TlMg11Se8S4 (space group P1); HSEsol; E_form -1.33 eV per atom
CdHfF6 (space group R-3); DFT-r2SCAN (remark: doubtful: it includes the strain energy of another functional's geometry); E_form -3.44 eV per atom
AgNi4Sn (space group F-43m); r2SCAN+rVV10; E_form 0.09 eV per atom
ScPt9Ga2 (space group P4/mmm); DFT-r2SCAN; E_form -0.69 eV per atom
Fe3Ge (space group Immm); DFT-r2SCAN; E_form -0.04 eV per atom
Ba2Cu3Au (space group Fmmm); DFT-r2SCAN; E_form -0.23 eV per atom
Sr2ZrSe4 (space group Pbam); r2SCAN+rVV10; E_form -2.00 eV per atom
RuGa2 (space group Fddd); BEEF-vdW; E_form -0.37 eV per atom [experiment: formation enthalpy = -123 kJ/mol (powder, high-temperature direct synthesis calorimetry)]
AgHg2TlSe2S2 (space group Cm); optB88-vdW; E_form -0.14 eV per atom
Ti3Pt (space group Pm-3n); TPSS (remark: doubtful: it includes the strain energy of another functional's geometry); E_form -0.64 eV per atom
KTi4O6 (space group P21/m); DFT-r2SCAN; E_form -2.85 eV per atom
MnFeCo20Cu2 (space group Amm2); DFT-r2SCAN (remark: doubtful); E_form 0.04 eV per atom